[GGA-PBEsol] AgCu3 (space group P-6m2, no. 187): electron-phonon resistivity at 300 K = 2.9 micro-ohm cm
[r²SCAN] InPdSr (space group Pnma, no. 62): electron-phonon resistivity at 300 K = 25.0 micro-ohm cm
[GGA-PBEsol] Zr2CO (space group R-3m, no. 166), under 6 GPa pressure: electron-phonon resistivity at 300 K = 13.7 micro-ohm cm
[r²SCAN] GaNiPr (space group Pnma, no. 62): electron-phonon resistivity at 300 K = 86.0 micro-ohm cm
[r²SCAN] wolfram, +2.25% [110] uniaxial strain: electron-phonon resistivity at 300 K = 5.3 micro-ohm cm; vs expt.: unstrained W (Im-3m): resistivity = 5.51 μΩ cm (293 K, wire)
[r²SCAN] TaHf3CN3 (space group Immm, no. 71): electron-phonon resistivity at 300 K = 24.3 micro-ohm cm
[GGA-PBEsol] NiAlP (space group F-43m): electron-phonon resistivity at 300 K = 22.6 micro-ohm cm
[r²SCAN] sudburyite (PdSb) (space group P63/mmc): electron-phonon resistivity at 300 K = 15.0 micro-ohm cm
[PBEsol + SOC] IrNb (space group P4/mmm, no. 123): electron-phonon resistivity at 300 K = 17.0 micro-ohm cm
[r²SCAN] D023 hafnium trialuminide: electron-phonon resistivity at 300 K = 11.0 micro-ohm cm; vs expt.: resistivity = 16.8 μΩ cm (293 K)
[PBEsol + SOC] Hf5Ge3 (space group P63/mcm): electron-phonon resistivity at 300 K = 39.0 micro-ohm cm; vs expt.: resistivity = 127.7 μΩ cm
[r²SCAN] GaPt5Ti (space group P4/mmm, no. 123): electron-phonon resistivity at 300 K = 13.0 micro-ohm cm
[GGA-PBEsol] CuNi3 (space group P4/mmm, no. 123): electron-phonon resistivity at 300 K = 8.1 micro-ohm cm
[GGA-PBEsol] TiZrHfN3 (space group P3m1, no. 156): electron-phonon resistivity at 300 K = 17.1 micro-ohm cm
[r²SCAN] InAu6Mg (space group P-6m2, no. 187): electron-phonon resistivity at 300 K = 10.9 micro-ohm cm
[GGA-PBEsol] Zr2TiMgC (space group P4/mmm, no. 123), keeping the MgScZr2C lattice: electron-phonon resistivity at 300 K = 38.2 micro-ohm cm
[r²SCAN] L12 InZr3: electron-phonon resistivity at 300 K = 35.0 micro-ohm cm
[r²SCAN] Ni2SbTe2 (space group P63/mmc, no. 194): electron-phonon resistivity at 300 K = 31.0 micro-ohm cm
[r²SCAN] Sr2MgAu4Al3 (space group P-4m2): electron-phonon resistivity at 300 K = 34.0 micro-ohm cm
[GGA-PBEsol] RuNb2Ta (space group F-43m, no. 216): electron-phonon resistivity at 300 K = 9.1 micro-ohm cm
[GGA-PBEsol] LiSc2In (space group Cmcm) (remark: doubtful): electron-phonon resistivity at 300 K = 53.3 micro-ohm cm
[GGA-PBEsol] V2CGe (space group P63/mmc), at 3 GPa: electron-phonon resistivity at 300 K = 21.8 micro-ohm cm; vs expt.: V2CGe (P63/mmc) at ambient pressure: resistivity = 21 μΩ cm (295 K)
[r²SCAN] Ru3Cu (space group Pmmm): electron-phonon resistivity at 300 K = 24.2 micro-ohm cm
[r²SCAN] In5IrLa (space group P4/mmm, no. 123): electron-phonon resistivity at 300 K = 15.0 micro-ohm cm
[r²SCAN] Cu2Pt3Ba (space group P6/mmm, no. 191): electron-phonon resistivity at 300 K = 19.0 micro-ohm cm
[r²SCAN] AuHfTi (space group P4/nmm, no. 129): electron-phonon resistivity at 300 K = 77.5 micro-ohm cm
[GGA-PBEsol] GaY3N (space group Pm-3m, no. 221), uniaxial strain ∥ [001]: +1.6%, transverse dimensions constant: electron-phonon resistivity at 300 K = 26.4 micro-ohm cm
[r²SCAN] NiNb4Si (space group P4/mcc, no. 124): electron-phonon resistivity at 300 K = 93.0 micro-ohm cm
[r²SCAN] AlGa2AgLa (space group Imm2, no. 44): electron-phonon resistivity at 300 K = 22.9 micro-ohm cm
[PBEsol + SOC] ordered Ta0.5Nb0.5Pt (space group Cmmm, no. 65): electron-phonon resistivity at 300 K = 11.0 micro-ohm cm
[r²SCAN] Dy2PbN (space group P63/mmc): electron-phonon resistivity at 300 K = 26.3 micro-ohm cm
[PBEsol + SOC] In3Au3Sr (space group Pmmn, no. 59): electron-phonon resistivity at 300 K = 25.0 micro-ohm cm